Calculated properties

## Mg3Ru2IrSn3 in P-62m
DFT-r2SCAN results
electric field gradient (EFG) Vzz at magnesium nuclei: -1.52 ×10²¹ V/m²
magnesium electric field gradient (EFG) asymmetry parameter: 0.12
magnitude of CQ(Mg): 7.32 MHz
highest Mg NQR frequency: 2.19 MHz
electric field gradient (EFG) Vzz at ruthenium nuclei: 4.36 ×10²¹ V/m²
ruthenium electric field gradient (EFG) asymmetry parameter: 0.00

## Mg2Al2Te2Se3 in P-3m1
DFT-r2SCAN results
density: 4.11 g cm⁻³
energy relative to the most stable decomposition products: 9 meV per atom
E_coh: 3.58 eV/atom

## NbIrCo2 in P4/mmm, (110) in-plane biaxial strain of -0.8%
DFT-PBEsol results
average volume per atom: 12.5 Å³/atom

## AlTa7N8(100) in Fm-3m
DFT-r2SCAN results
surface formation energy: 1.22 J m-2

## Li3Tl3CdCl8 in R-3m
r²SCAN+rVV10 results
distance to the convex hull: 52 meV per atom
E_coh: 3.17 eV/atom
density: 4.68 g cm⁻³
formation energy with SOC: -1.546 eV/atom

## MgK2ZnH6 in Fm-3m
DFT-r2SCAN results
directionally averaged hole effective mass (harmonic mean): 0.504 m₀
maximum phonon frequency at Γ (simulation cell): 1381 cm-1

## K2PaNpS4 in P2/m
r²SCAN+rVV10 results
shortest Pa–S bond length: 2.78 Å
shortest Np–S bond length: 2.83 Å
shortest K–S bond length: 3.14 Å

## ZnMnF4 in P21/c
r²SCAN+SOC results
anisotropy constant K: 0.077 MJ/m³
E_MCA: 0.036 meV per magnetic atom

## Ba3Sc2Ge4O14 in C2
GW (G₀W₀@r²SCAN) results
calculated band gap Eg: 5.46 eV

## Zn2Ti3O8 in C2/m
DFT-r2SCAN results
bulk modulus B0: 157 GPa

## Cd2SnSiP4(001) in I-4, top layer half a layer of P, then CdSi, from the bulk band edges
DFT-r2SCAN results
surface IP: 5.83 eV

## YMoN3 in P21/m
DFT-r2SCAN results
electronic contribution to the dielectric constant: 7.29
lattice contribution to the static dielectric constant: 12.8
refractive index: 2.70
birefringence: 0.234
R (below Eg): 0.211
electronic dipole polarizability: 12.4 Å³ per formula unit

## BaTa3O8 in C2/m
DFT-HSE06 results
remark: doubtful: it includes the strain energy of another functional's geometry
formation energy from the elements: -2.85 eV/atom

## Tl4PbTe3 in I4/mcm, Cl substituting for Te (8-fold site), 1 in 12
r²SCAN+rVV10 results
calculated largest spacing between adjacent energy levels near the Fermi level: 0.539 eV
calculated HOMO-LUMO gap: 0.000 eV
lab value: undoped Tl4PbTe3 (tetragonal, I4/mcm): band gap = 0.19 eV (single crystal, ellipsometry / UV-vis diffuse reflectance)

## Y2Ti4O11 in C2/c, holes
HSE06+SOC results
900 K Seebeck coefficient when doped to 1e+18 carriers per cubic centimeter: 850 uV/K
900 K Seebeck coefficient when doped to 1e+19 carriers per cubic centimeter: 652 uV/K
900 K Seebeck coefficient when doped to 1e+20 carriers per cubic centimeter: 454 uV/K
900 K Seebeck coefficient when doped to 1e+21 carriers per cubic centimeter: 258 uV/K

## film of orthorhombic Co2Si(100) on hexagonal YCuO2(10-10)
r²SCAN+rVV10 results
minimum distance across the interface d_min: 1.85 Å
dipole-induced potential shift at the interface: 0.461 eV